First-principles data

Sr₃MgIn in No. 63 was studied in r²SCAN (remark: metallic, and in good metals electrons carry most of the heat), where its B/G equals 1.42, its speed of sound (longitudinal) equals 3.40 km s⁻¹, its shear-wave speed cs equals 2.05 km s⁻¹, its average elastic wave velocity vm equals 2.26 km s⁻¹, its θD equals 199 K and its amorphous limit of the lattice thermal conductivity equals 0.36 W/mK.
Within r²SCAN, Mn3SnC in Pm-3m is found to have a largest phonon frequency in the Brillouin zone of 565 1/cm, a DOS-weighted average phonon frequency ωav of 241 1/cm, a θD (from mean phonon frequency) of 461 K, a largest gap in the phonon spectrum of 83 1/cm, a vibrational zero-point energy of 44.7 meV atom⁻¹ and a specific heat cv at 298 K of 0.368 J/g·K.
Within r²SCAN, Mg5NiAg in P4/mmm is found to have a λ at the reflectance dip of 740 nm and a R at the reflectance dip of 68 %.
Within r²SCAN, the Sn 3d core level of Ag3Sn2Si3P6 in I-43m (reference: white tin, in space group 141) is found to have an EB referred to the valence-band maximum (VBM) of 485.76 eV, a core-level shift of 0.86 eV, an initial-state CLS of 0.43 eV and a BE shift due to core-hole screening of 0.43 eV.
potassium thioantimonite in No. 160 was studied in DFT-LDA, where its CBM effective mass equals 0.74 mₑ.
Sr3Ag in Cmcm was studied in r²SCAN, where its electric field gradient Vzz at Ag equals -4.47 ×10²¹ V/m² and its quadrupole asymmetry parameter for silver equals 0.92.
Within r²SCAN, an isolated sheet of Zr₃TeSeS₄ is found to have an ionization energy of 6.16 eV.
6R-lead iodide in No. 166 was studied in r²SCAN+rVV10, where its electric field gradient Vzz at Pb equals 1.33 ×10²¹ V/m², its quadrupole asymmetry parameter for lead equals 0.00, its electric field gradient Vzz at I equals 1.35 ×10²¹ V/m², its quadrupole asymmetry parameter for iodine equals 0.00, its I quadrupolar coupling magnitude equals 22.4 MHz and its maximum iodine nuclear quadrupole resonance (NQR) frequency equals 6.72 MHz.
A neutral Sb vacancy (V_Sb) (next to 4 In) in In₄BSb₅ in No. 8 (relative to the pure elements, supercell of 30 atoms) was studied in HSE (remark: doubtful: it includes the strain energy of another functional's geometry), where its formation enthalpy equals 2.46 eV.
P63/mmc Na3P(0001) on P-3m1 Ge2Sb2Te5(0001) was studied in r²SCAN+rVV10, where its work of separation equals 0.442 J/m², its minimum interfacial distance equals 3.17 Å and its interface dipole Δ equals -1.63 eV.
Experiment gives OsB2 (Pmmn) a bulk modulus of 343 GPa (equation of state). Within r²SCAN, orthorhombic osmium diboride in No. 59 is found to have an incompressibility of 324 GPa.
Within r²SCAN+rVV10, NH₄PO₂F₂ in No. 62 is found to have a number of electrons in occupied 2p states per O atom of 5.0, a mean energy of the filled oxygen 2p states measured from the valence band edge of -1.59 eV, a number of electrons in occupied 2p states per F atom of 5.5 and a mean energy of the filled fluorine 2p states measured from the valence band edge of -4.89 eV.